Simulation summary

* D022 tantalum trialuminide (No. 139), -2.4% (110) biaxial strain: DFT-PBEsol lowest zone-center optical phonon frequency (negative if imaginary) 174.5 1/cm
* Sn2Cu3Pd3 (No. 187): MACE-MPA-0 (machine-learned potential) (remark: without LO-TO splitting) maximum zone-center phonon frequency (no LO-TO splitting) 187 1/cm
* Ga3PTe3 (No. 20): DFT-HSE06 theoretical smallest direct band-gap energy Eg,dir 0.68 eV, crystal density 5.34 g/cc
* NaLiSiO3 (Pna21): DFT-r2SCAN crystal density 2.60 g/cc, energy above the convex hull of competing phases 22 meV/atom, cohesion energy 5.26 eV per atom
* Al5Os8VB4 (No. 123): DFT-r2SCAN volume 12.0 Å³/atom
* dipotassium tetraiodozincate (K2ZnI4) (No. 4): r2SCAN+rVV10 volume 39.8 Å³/atom
* CoMnO4H (No. 6): DFT-r2SCAN elastic shear modulus 144 GPa, Young's modulus 349 GPa
* ScNiB2 (Pnma): DFT-PBE elastic shear modulus 128 GPa, Young's modulus 312 GPa
* MgZn2-type Mn2Th: DFT-r2SCAN crystal density 9.25 g/cc, cohesion energy 4.15 eV per atom, Fermi-level density of states 0.90 per eV per atom
* Ni3Li2Si4 (No. 164): r2SCAN, for the best-conducting or the mean polarisation (remark: above a zero of ε1 at 2.55 eV that is too damped to count) first plasmon energy Ep (best-conducting or mean polarisation) 18.04 eV
* Rb2OTe (No. 36): r2SCAN with independent particles and HSE06's gap, at long wavelengths Δn(ω→0) in the IPA 0.048, static refractive index in the independent-particle approximation 1.94
* NiSO, two-dimensional structure, 180°-twisted bilayer, O-on-O stacking: rev-vdW-DF2 DOS near EF (about ±0.2 eV) 0.424 states/eV per atom, interlayer binding energy Eb of the two sheets 0.638 J/m²
* nantokite (copper monochloride), +1.5% (110) biaxial strain: CHGNet 0.3.0+D3(BJ) (machine-learned potential) volume 18.9 Å³/atom [measured: unstrained CuCl (F-43m): volume = 19.90 Å³/atom (diffraction)]
* TaSbAs (No. 129): DFT-r2SCAN heat of formation -0.14 eV per atom
* SnPtSc (No. 216): r2SCAN, from the optical spectrum free-carrier plasma energy 4.30 eV
* ordered Sc0.5In0.5N (No. 123), P = 12 GPa: DFT-PBEsol lowest zone-center optical phonon frequency (negative if imaginary) 158.3 1/cm, lattice thermal conductivity (κxx + κyy + κzz)/3 at 300 K 28.27 W/(m·K), lattice thermal conductivity κ⊥ (normal to c) at 300 K 29.62 W/(m·K), κph ∥ c at 300 K 25.55 W/(m·K), orientation-averaged phonon thermal conductivity at 300 K for isotopically pure material 28.31 W/(m·K)
* NbSiC2 (No. 115): DFT-PBEsol DOS near EF (about ±0.2 eV) 0.631 states/eV per atom, mean carrier speed at the Fermi energy 3.516 10⁵ m/s, Hill-averaged shear modulus GH 45.65 GPa, Young's modulus (Voigt–Reuss–Hill average) 127.2 GPa, stiffness matrix element C11 344.5 GPa, stiffness matrix element C12 88.33 GPa
* thallium monochloride (TlCl) (No. 225): WC electron effective mass m* 0.32 m_e [measured: TlCl (Pm-3m): electron mass = 0.56 m_e (polaron mass, low temperature, cyclotron resonance)]
* Cu deposited on Cu(100) at 380 K at a rate of 1.5 ML/s: PBE hop and exchange barriers with kinetic Monte Carlo fraction of atoms intermixed into the seed by exchange 0.0 %
* kotulskite (palladium monotelluride), substitutional silver impurity at the palladium site (Ag_Pd), 1 out of 16: DFT-PBEsol DOS near EF (about ±0.4 eV) 0.495 states/eV per atom
* VTiW2O8 (No. 47), under +5.4% shear between [010] and [001]: DFT-PBE average nearest-neighbour interatomic distance 1.983 Å, shortest V–X distance (X in the first shell) 1.987 Å, longest V bond length in the first coordination shell 1.997 Å
* LiAc2TaO6 (R-3): DFT-r2SCAN heat of formation -3.38 eV per atom
* zinc-blende aluminium antimonide: DFT-PBEsol volume 29.2 Å³/atom [measured: volume = 28.86 Å³/atom (diffraction)]
* VNbO2F4 (No. 1): r2SCAN+rVV10 crystal density 3.85 g/cc, cohesion energy 5.81 eV per atom